Computed values

inverse perovskite Sr3GeO (#62), (001) face, thickness t = 14.1 Å
functional: BEEF-vdW
remark: doubtful: it includes the strain energy of another functional's geometry
surface energy: 0.58 J/m2

Zn4Cu2Sr9O14 (#12)
functional: DFT-r2SCAN
electron density of states mass: 0.67 m_e
effective density of conduction states at 300 K: 1.4e+19 per cm³
distance to the next conduction band: 0.63 eV
hole mass: 14 m_e
hole density of states mass: 9.2 m_e
effective density of valence states at 300 K: 7e+20 per cm³

2H-AgCoO2 (P63/mmc)
functional: r²SCAN+U + SOC
undoped conductivity over relaxation time (900 K): 0.0010 ×10¹⁸ per Ω m s

ordered ScFe2Si0.5Ge0.5C (#38)
functional: PET-OMat-S (machine-learned potential)
volume: 12.5 Å³/atom

V5O12 (C2)
functional: r²SCAN+U
energy above hull: 50 meV/atom
density: 3.13 g/cm³

Be2Zn3CdSe2Te4 (C2), +1% uniaxial strain along [100]
functional: DFT-PBEsol
remark: without LO-TO splitting
highest zone-center phonon: 464 cm-1

ordered CdTe0.5Se0.5 (#122), vacant selenium site (Va(Se))
functional: r²SCAN+rVV10 with HSE06 band edges
remark: further charges may be stable
zero phonon line (electron capture at charge +1): 1.06 eV
mean phonon energy (electron capture at charge +1): 12 meV
classical barrier to nonradiative capture (electron capture at charge +1): 0.05 eV

BaCu₂O₂ (I4₁/amd), Dy substituting for Cu
functional: r²SCAN with HSE06 band edges
remark: further charges may be stable
unpaired electrons outside 4f shells (charge +2): 0.00
unpaired electrons outside 4f shells (charge +1): 1
unpaired electrons outside 4f shells (charge 0): 0.00

monoclinic NbLaO4, (110) face, thickness t = 9.8 Å
functional: DFT-HSE06
theoretical band gap: 5.29 eV
experimental value: bulk NbLaO4 (monoclinic fergusonite, C2/c): band gap = 4.35 eV (powder, UV-vis diffuse reflectance)

FeIr4Zn2Sn (P4/mmm)
functional: DFT-r2SCAN
shear modulus: 97.7 GPa
Young's modulus: 257 GPa
Poisson ratio: 0.32
density: 15.5 g/cm³
hydrostatic bulk modulus: 235 GPa
universal anisotropy index: 0.50

ZrGaKBr6 (#163)
functional: r²SCAN+rVV10 shifted to the HSE06 gap
refractive index at 589 nm (across c): 2.33
refractive index at 589 nm (along c): 2.01

RhTe2/single-layer GaTe contact
functional: r²SCAN+rVV10
unrelaxed work of separation: 0.285 J/m²
spacing: 3.469 Å
work function of the contact: 5.188 eV
change of vacuum level on adding the sheet: -0.658 eV

Ni2Fe7 (#164), +3.6% biaxial strain in (0001), no Poisson relaxation
functional: HISS
remark: doubtful: the cells may be in different spin or electronic states, so their differences needn't come from the stated change
density of states within about 0.2 eV of the Fermi level: 0.258 states/eV per atom
spin polarisation near the Fermi level: -20.46 %
largest spin moment on one atom: 3.236 μB

PdNi2Si2 (#12)
functional: DFT-r2SCAN
theoretical band gap: 0.00 eV

BaCsAsSe4 (#11)
functional: r²SCAN+rVV10
energy above hull: 0.0 meV/atom
cohesive energy: 3.58 eV/atom
density: 4.66 g/cm³

B20 NiSi, chromium-for-silicon substitution (Cr(Si)), 1 of 16 replaced
functional: DFT-HSE06
density of states within about 0.4 eV of the Fermi level: 0.217 states/eV per atom
spin polarisation near the Fermi level: 1.04 %
net spin moment of the cell: 4.611 μB
largest spin moment on one atom: 3.665 μB

TaTi2La3O11 (#26)
functional: DFT-HSE06
theoretical least direct gap: 4.53 eV
theoretical band gap with spin-orbit coupling: 4.41 eV
theoretical least direct gap with spin-orbit coupling: 4.52 eV

In5As4Sb (R3m), +1.5% uniaxial strain along [11-20], other dimensions held
functional: PET-MAD-S 1.6 (machine-learned potential)
lowest optical phonon at the zone centre (negative if imaginary): 29.19 cm⁻¹

amorphous Al2O3 with a crystalline Ag3W metal gate, interfacial oxygen 2 nm⁻²
functional: DFT-r2SCAN
remark: a learned potential made the glass
work function of the parted electrode: 4.914 eV
unrelaxed work of separation: 2.245 J/m²

Rb2KInH6 (Fm-3m)
functional: DFT-r2SCAN
highest NQR line (H): 0.025 MHz

BaP2 (P21/c), electrons
functional: HSE06 + SOC
Seebeck coefficient at 900 K (doping 1e+18 per cm³): -563 μV/K
Seebeck coefficient at 900 K (doping 1e+19 per cm³): -377 μV/K
Seebeck coefficient at 900 K (doping 1e+20 per cm³): -195 μV/K
Seebeck coefficient at 900 K (doping 1e+21 per cm³): -89 μV/K

Pd3Se (Cmcm)
functional: DFT-r2SCAN
nearest neighbours (Pd–Se): 2.51 Å

ordered Hg0.2Cd0.8Te (#160)
functional: HSE06+D3
theoretical least direct gap: 1.13 eV
density: 6.38 g/cm³
energy above competing phases: 2 meV/atom
experimental value: Hg0.2Cd0.8Te (alloy, F-43m): band gap = 1.05 eV (300 K, optical transmission)

GaY6As2, (10-10)-oriented film, ~14 Å thick, indexed on the ordered crystal's axes, outermost Y replaced by La
functional: DFT-r2SCAN
density of states within about 0.2 eV of the Fermi level: 1.193 states/eV per atom

BaLaPt4Ge4 (Pm)
functional: DFT-r2SCAN
nearest neighbours (Pt–Ge): 2.50 Å
nearest neighbours (La–Pt): 3.19 Å
nearest neighbours (Ba–Pt): 3.30 Å

Ga3Sr3N5 (#2)
functional: DFT-r2SCAN
distance to the next valence band: 0.13 eV

PbRb2F2Cl2 (#139)
functional: r²SCAN+rVV10+SOC
formation energy: -2.33 eV/atom

Cs2MgHF3 (Immm)
functional: r²SCAN shifted to the HSE06 gap
refractive index at long wavelengths: 1.59
electronic permittivity: 2.52
refractive index at 589 nm: 1.60
birefringence at long wavelengths: 0.003
birefringence at 589 nm: 0.005
Abbe number: 54

GaAg3Pd4 (#139)
functional: DFT-r2SCAN
volume: 15.6 Å³/atom

SnZnLi2Te4 (#7)
functional: r²SCAN+rVV10
field gradient Vzz (Zn): -0.73 ×10²¹ V/m²
field gradient's asymmetry (Zn): 0.58
quadrupole coupling size (Zn): 2.16 MHz
highest NQR line (Zn): 0.614 MHz
field gradient Vzz (Sn): 0.99 ×10²¹ V/m²
field gradient's asymmetry (Sn): 0.25

CoFeCaGe2 (#119)
functional: DFT-r2SCAN
log moment slope with log volume: 1.45
hydrostatic bulk modulus: 83.8 GPa

Sn2GaAgBa (#107)
functional: optB86b-vdW
density of states within about 0.2 eV of the Fermi level: 0.346 states/eV per atom